DFT results

Experiment gives SnO2 (P42/mnm) a Debye temperature of 555 K (single crystal, from elastic constants, from ultrasonic elastic constants). Calculations on rutile SnO2 in P42/mnm with r²SCAN0 yield a Debye temperature (ΘD) of 574 K.
With HSE06+D3, we obtain for double perovskite barium nickel tungstate a Debye temperature (ΘD) of 461 K.
Calculations on Hf6FeZn2 in P-62m with DFT (r2SCAN) (remark: metallic, and in good metals electrons carry most of the heat) yield a Debye temperature (ΘD) of 238 K and a minimum lattice thermal conductivity of 0.59 W m-1 K-1.
As measured, Mg0.75Cd0.25 (P63/mmc) has a Debye temperature of 290 K (measured at about half the Debye temperature). Calculations on ordered Mg0.75Cd0.25 in P63/mmc with r²SCANh yield a Debye temperature (ΘD) of 318 K.